CdMn3Se2Te2 (R3m), at 0.5 GPa / HSE (remark: not the ground state) / maximum spin magnetic moment on a single atom: 4.664 μB
Y2MnZrS6 (R3), spins up-up-down / PBEsol+SOC / maximum spin magnetic moment on a single atom: 4.144 μB / maximum absolute site-resolved orbital moment m$_{orb}$: 0.004 μB / energy difference ΔE with respect to the FM-initialised solution: -13.31 meV per Mn atom
monoclinic CoC$_{4}$N$_{2}$H$_{8}$O$_{4}$ (No. 12) / rVV10 / maximum spin magnetic moment on a single atom: 2.580 μB
cubic MnK$_{2}$H$_{6}$ (No. 225), (110)-oriented surface, 11.4 Å film / HSE / maximum spin magnetic moment on a single atom: 2.670 μB
rhombohedral Fe$_{2}$LiIO$_{6}$ (No. 146) / MVS / maximum spin magnetic moment on a single atom: 4.011 μB
tetragonal V$_{2}$MgO$_{4}$ (No. 141) / r²SCAN / maximum spin magnetic moment on a single atom: 1.755 μB [experimental value: ordered moment 0.7 μB (for V, neutron diffraction)]
orthorhombic CrSI (No. 59) / r2SCAN+rVV10 / maximum spin magnetic moment on a single atom: 3.079 μB
MnGe2SSe2 (Imm2) / revPBE0 / maximum spin magnetic moment on a single atom: 4.521 μB